Simulation summary

At the GGA-PBEsol level, NaCl-type SrSe (at 2 GPa) shows an incompressibility of 54 GPa. When SrSe (Fm-3m) at ambient pressure is measured, the bulk modulus is 46.7 GPa (298 K, isothermal). At the r2SCAN meta-GGA level, Ti<sub>2</sub>SeS [P-6m2] shows a crystallographic density D<sub>x</sub> of 5.39 g cm⁻³, an energy relative to the most stable decomposition products of 11 meV per atom, a cohesion energy of 5.17 eV atom⁻¹ and an electronic DOS g(E<sub>F</sub>) of 0.17 per eV per atom. At the r²SCAN+U level, BiCo<sub>2</sub>F<sub>9</sub> [C2] shows an incompressibility of 24 GPa. At the DFT-LDA level, In5BP6 [Cm] shows an electron effective mass of 0.07 m_e. At the GGA-PBEsol level, zincblende BAs (at 16 GPa) shows a Voigt–Reuss–Hill shear modulus of 146.2 GPa, a VRH Young's modulus of 353.6 GPa, a second-order elastic constant C<sub>11</sub> of 350.7 GPa, a second-order elastic constant C<sub>12</sub> of 128.9 GPa and a second-order elastic constant C<sub>44</sub> of 175.8 GPa. Measurements on BAs (F-43m) at ambient pressure find a C12 of 76 GPa (single crystal, 295 K, picosecond interferometry). Measurements on BAs (cubic, F-43m) at ambient pressure find a shear modulus of 128 GPa, a Young's modulus of 388 GPa (single crystal), a C11 of 285 GPa (single crystal, 298 K) and a C44 of 149 GPa (single crystal, 298 K). According to GGA-PBEsol, a neutral Se-on-S antisite defect (site 3 of 4) in Sn<sub>4</sub>S<sub>5</sub>TeSe<sub>2</sub> [Cm] (24-atom cell, from the pure elements) has an E<sub>form</sub> of 0.20 eV. According to GGA-PBE, Ta<sub>4</sub>Ni<sub>5</sub>Si<sub>3</sub> [Amm2] has a maximum magnetic moment on an individual atom of 0.09 μ_B, a magnetization of 0.03 T, an unsigned degree of spin polarisation at E<sub>F</sub> of 2 % and a lowest energy among non-FM spin configurations, referenced to FM of 1 meV per magnetic atom. At the r²SCAN+rVV10 level, Fe<sub>2</sub>S<sub>3</sub> [Cmc2<sub>1</sub>] shows an E<sub>form</sub> of -0.44 eV atom⁻¹. At the r2SCAN meta-GGA level, SrRh4Ga3Ge3 [P-6m2] shows an E<sub>form</sub> of -0.53 eV atom⁻¹. According to a learned potential, Reuss's bound at 300 K, on a structure that the potential relaxed and DFT didn't, Fe2VSb3O12 [I41md] has a MLFF Reuss bound on the bulk modulus at T = 300 K of 210.9 GPa. According to r²SCAN+U, MnF<sub>4</sub> [P4<sub>3</sub>32] has a maximum magnetic moment on an individual atom of 2.36 μ_B, a magnetization of 0.43 T and a lowest energy among non-FM spin configurations, referenced to FM of 1 meV per magnetic atom. At the GGA-PBEsol level, YScGaN<sub>3</sub> [P3m1] shows an incompressibility of 195 GPa. At the GFN1-xTB (tight binding) level, hcp Ag (+1% biaxial strain in the (0001) plane, other dimensions held) shows a softest optical mode frequency at q = 0 (negative if unstable) of 65.11 cm^-1. At the r²SCAN+rVV10 level, Bi<sub>2</sub>CdS<sub>4</sub> [C2/m] shows a theoretical VBM–CBM gap of 1.58 eV. According to AM05, CdMg<sub>3</sub>S<sub>2</sub>Se<sub>2</sub> [Cmm2] has a volume of 25.4 Å3/atom. At the DFT-LDA level, a sheet of α-SnO [P4/nmm] (2 layers) shows a cleavage energy E<sub>cl</sub> of 0.49 J m⁻².